First-principles data

cesium cobalt oxide (CsCoO2) (space group Fdd2) by r2SCAN+U -> largest atomic moment 2.69 μB, magnetisation 0.00 T, lead of parallel spins over the best other order -280 meV per magnetic atom [observed: CsCoO2 (Cmce): ordered moment = 2.628 μB (for Co, 300 K, neutron powder diffraction)]
cubic HgF2, CB electrons by HSE06+SOC -> Seebeck coefficient at 900 K (doping 1e+18 per cm³) -501 μV/K, Seebeck coefficient at 900 K (doping 1e+19 per cm³) -305 μV/K, Seebeck coefficient at 900 K (doping 1e+20 per cm³) -130 μV/K
SbPO2Cl6 (space group P21/c) by r2SCAN+rVV10 -> distance to the next valence band 0.00 eV
sodalite-type Cd4Al6O12Te by DFT (r2SCAN) -> energy above hull 0.0 meV/atom, cohesive energy 5.25 eV/atom, density 4.27 g/cm³, formation energy with spin-orbit coupling -2.548 eV/atom
ordered Zr2.5Ti0.5In2 (space group P4/mmm) by DFT (r2SCAN) -> mean Bader charge (Zr) 0.61 e, mean Bader charge (Ti) 0.40 e, mean Bader charge (In) -0.87 e
strontium silver gallium fluoride (Sr2AgGaF8) (space group C2/m) by DFT (r2SCAN) -> distance to the next valence band 0.91 eV
intermetallic LaTaIr2Al (space group I-4m2) by DFT (r2SCAN) -> mean interband ε2 from 800 to 2500 nm 35
Ca(SH)2 (space group P-3m1) by r2SCAN+rVV10 -> energy of formation -1.0 eV per atom
cesium yttrium plutonium oxide (Cs2YPuO6) (space group Fm-3m) by r2SCAN shifted to the HSE06 gap -> refractive index at long wavelengths 2.22, electronic permittivity 4.94, refractive index at 589 nm 2.39, Abbe number 7.2, onset of direct absorption at 1 per μm 2.92 eV, computed onset above band gap 0.02 eV
gallium aluminum arsenide (Ga6AlAs7) (space group I-4m2), substitutional sulfur impurity at the arsenic site (site 4 of 4), 1/14 substitution by PBEsol+D3(BJ) (remark: doubtful: it includes the strain energy of another functional's geometry) -> substitution energy -0.1 eV
vanadium iron aluminum carbide (V3FeAl2C2) (space group P3m1), (0001) biaxial strain, ε∥ = +2%, ε⊥ = 0 by PET-OMat-S (machine-learned potential) -> energy relative to the unstrained cell 10.84 meV/atom, mean in-plane stress, positive in tension 7.104 GPa
valentinite (Sb2O3), oxygen vacancy, Wyckoff position 4c at (0.25, 0.25, 0.52), growth conditions giving the defect its lowest formation energy by r2SCAN with HSE06 band edges (remark: further charges may be stable) -> formation energy with Fermi level in mid gap 0.36 eV
gallium niobium oxide (GaNbO4) (space group I-4), ε_[110] = +2%, uniaxial by DFT-PBEsol -> lowest optical phonon at the zone centre (negative if imaginary) 29.99 cm⁻¹, mean electronic relative permittivity 2.462, long-wavelength refractive index (mean over directions) 1.569
intermetallic BaLaPd2In4 (space group Amm2) by DFT (r2SCAN) -> energy of formation -0.7 eV per atom
ZnNiSnO4 (space group Imma) by r2SCAN+U -> shear modulus 70.1 GPa, Young's modulus 185 GPa, Poisson ratio 0.32, density 6.39 g/cm³, hydrostatic bulk modulus 167 GPa, universal anisotropy index 0.47
lanthanum yttrium rhodium germanide (La2YRh4Ge3) (space group P-4m2) by DFT (r2SCAN) -> unscreened plasma energy of free electrons 3.22 eV, least unscreened plasma energy over polarisations 3.01 eV, lowest plasmon 14.32 eV, sunlight absorbed by an opaque piece 49 %, daylight through a 10 nm film 23 %, width of hyperbolic range 0.00 eV
Nb4InSiC2 (space group P-6m2) by DFT (r2SCAN) -> energy of formation -0.6 eV per atom
ordered Mg0.5Zn0.5Ag (space group I-4m2) by DFT (r2SCAN) -> states at the Fermi level 0.22 per eV per atom
intermetallic TaPd7 (space group Fm-3m) by MS-B86bl -> volume 15 Å³ per atom
wurtzite GaN (space group P63mc), substitutional hafnium impurity at the gallium site by hybrid DFT (HSE06) (remark: shallow levels aren't counted) -> only stable charge 1 e
HgAl2SiSb4 (space group I-4), (103) surface plane by DFT (r2SCAN) -> surface energy 0.6 J/m²
CsK2Au3Bi2 (space group R-3m) by DFT-PBEsol -> energy of formation -0.3 eV per atom
Ba2CuSb2 (space group C2/m) by r2SCAN+rVV10 -> energy of formation -1.0 eV per atom
Tm2Mo2C3 (space group C2/m) by DFT (r2SCAN) -> elastic constant (C44) 82.4 GPa, elastic constant (C55) 80.6 GPa, elastic constant (C66) 92.4 GPa, elastic constant (C15) -34.4 GPa, elastic constant (C25) 1.6 GPa, elastic constant (C35) 0.1 GPa
bismuth zinc titanium oxide (Bi2ZnTiO6) (space group Cm) by r2SCAN+rVV10 -> hole mass (along b) 0.77 m_e, hole mass (along a) 0.83 m_e
barium zinc sulfide (BaZnS2) (space group Pnma) by r2SCAN+rVV10 -> density 4.53 g/cm³, energy above competing phases 27 meV/atom, cohesive energy 4.22 eV/atom
P4/mmm FeNi(101) on P21/c As2Se3(010) by r2SCAN+rVV10 (remark: this method failed a lab check: work of separation) -> work of separation 1.68 J/m²
Ag(C4H4N2)(NO2) (space group C2/c) by r2SCAN+rVV10 -> rms displacement at 298 K (O, a) 0.216 Å, rms displacement at 298 K (O, b) 0.213 Å, rms displacement at 298 K (O, c) 0.216 Å, rms displacement at 298 K (N, a) 0.179 Å, rms displacement at 298 K (N, b) 0.154 Å, rms displacement at 298 K (N, c) 0.181 Å
copper gold fluoride (Cu2AuF6) (space group C2/c) by r2SCAN+U -> sizes of spin moments (with spin-orbit coupling, Cu) 0.74 μB, sizes of spin moments (with spin-orbit coupling, Au) 0.50 μB
wurtzite AlN (space group P63mc), zinc–carbon defect pair (Zn_Al–C_N) by hybrid DFT (HSE06) (remark: shallow levels aren't counted) -> lowest stable charge -2 e
monoclinic wolframite ScNbO4 by GLLB-SC -> computed band gap in GLLB-SC 6.17 eV [observed: optical gap = 4.8 eV (from a fit with excitons, not a Tauc plot, at room temperature, by diffuse reflectance, on a powder)]
YAuO2 (space group P63/mmc) by DFT-PBEsol -> energy of formation -2.3 eV per atom